DFT results

[HSE06] Si2TeS3 (P21): computed smallest direct band-gap energy Eg,dir = 3.13 eV, computed electronic band gap Eg with SOC included = 3.00 eV
[HSE06] Cr2PaNpO8 (C2): computed smallest direct band-gap energy Eg,dir = 2.97 eV
[HSE06] InGaN2 (Pmc21): computed smallest direct band-gap energy Eg,dir = 1.63 eV, computed electronic band gap Eg with SOC included = 1.63 eV [measured: In0.5Ga0.5N (alloy, wurtzite, P63mc): band gap 1.75 eV (film, 295 K, optical absorption)]
[r2SCANh] Ag3AsSe4 (#121): computed smallest direct band-gap energy Eg,dir = 0.68 eV, computed electronic band gap Eg with SOC included = 0.60 eV, density = 5.68 g/cm3, formation energy ΔEcp relative to the most competing phases = 24 meV/atom
[GW (G0W0@r2SCAN)] tritin octafluoride (Sn3F8) (#14): computed smallest direct band-gap energy Eg,dir = 6.38 eV, Z_VBM = 0.81, Z factor at the conduction band edge = 0.84, computed electronic band gap Eg with SOC included = 6.18 eV, computed smallest direct gap including spin–orbit coupling (SOC) = 6.37 eV
[HSE06] TlI3 (Pnma): computed smallest direct band-gap energy Eg,dir = 2.30 eV, computed electronic band gap Eg with SOC included = 2.01 eV, computed smallest direct gap including spin–orbit coupling (SOC) = 2.07 eV
[HSE06] CoO5RhSr2 (#36): computed smallest direct band-gap energy Eg,dir = 2.18 eV
[HSE06] dithallium sulfide (Tl2S) (#157): computed smallest direct band-gap energy Eg,dir = 1.60 eV, computed electronic band gap Eg with SOC included = 1.22 eV, computed smallest direct gap including spin–orbit coupling (SOC) = 1.45 eV [measured: Tl2S (R-3): band gap 1.0 eV (approximate), band gap 1.2 eV]